Simulation summary

crystal; symmetry; case; method; remark; average volume per atom [Å^3/atom]; experiment
AuCuGa2Te2Se2; C2, no. 5; -; DFT (r2SCAN); -; 25.8; -
Sc4Co2Sn5; P2/m, no. 10; -; DFT (r2SCAN); -; 20.5; -
Ca2Zn7Al; P-4m2, no. 115; -; hybrid DFT (HSE06); -; 19.5; -
BaIrSi; Cmce, no. 64; -; DFT (r2SCAN); -; 26.4; -
GeReO4; C2/m, no. 12; -; DFT (r2SCAN); -; 10.1; -
La2AgAl5; Cmcm; -; DFT (r2SCAN); -; 22.4; -
Zr5Zn4; P63/mcm, no. 193; -; DFT (r2SCAN); -; 19.1; -
CrNi5C2N2; Cm; at 1.5 GPa; DFT (r2SCAN); -; 8.6; -
LaV4Fe8; I4/mmm, no. 139; -; DFT (r2SCAN); -; 14.0; -
CrMn3Ni2; Amm2; -; MEAM (force field); -; 11.9; -
LaNiPdGa; P-6m2, no. 187; -; DFT (r2SCAN); -; 19.5; -
La2ScNiPt2C4; Pmm2; -; DFT (r2SCAN); -; 16.0; -
CsBiTeO6; P312; -; DFT (r2SCAN); -; 19.3; -
Pt2RhGa; Fmmm, no. 69; -; DFT (r2SCAN); -; 14.6; -
Ca2YAu3; Cmmm, no. 65; -; r2SCAN+SOC; -; 23.1; -
Mg2ScTi3S8; R-3m; -; DFT (r2SCAN); -; 20.3; -
Sc5Sb4Te; I4/m, no. 87; -; r2SCAN+rVV10; -; 25.1; -
Ni2TiO4; Fd-3m, no. 227; -; DFT (r2SCAN); -; 10.3; -
Mg3Pd3Ga; R-3m, no. 166; -; DFT (r2SCAN); -; 17.1; -
NaCaIrH6; P4/nmm; +1.6% biaxial strain in the (001) plane; DFT-PBEsol; -; 10.6; -
La2AgZn16; R3m; -; DFT (r2SCAN); -; 16.5; -
Mn5Ni8Sn3; R-3m; -; DFT (r2SCAN); -; 13.4; -
Mg4PtAu3Sb4; P-43m, no. 215; -; DFT-PBEsol; -; 21.8; -
AlB2N3; P3m1, no. 156; at 10 gigapascals; PBEsol+D3; -; 7.1; -
La2Rh3IrGa4; P-4m2, no. 115; -; DFT (r2SCAN); -; 18.9; -
Sr2RuTlO6; Fm-3m, no. 225; -; DFT-PBEsol; not the ground state; 13.7; -
C9H20LiN3O2S; P-1, no. 2; -; r2SCAN+rVV10; -; 8.9; -
C14H12O8S4; P-1, no. 2; -; r2SCAN+D3(BJ); -; 11.1; volume = 11.43 Å³/atom (100 K, diffraction)
calcite-type InBO3; -; -; DFT (r2SCAN); -; 10.5; volume = 10.36 Å³/atom (296 K, diffraction)
thortveitite-type Lu2Si2O7; -; -; optB88-vdW; -; 12.8; volume = 12.51 Å³/atom (293 K, diffraction)
Rb(H2SO4)(HSO4); P21/c, no. 14; -; DFT (r2SCAN); -; 12.9; -
IrCu4Ag; P3m1, no. 156; -; BEEF-vdW; -; 13.9; -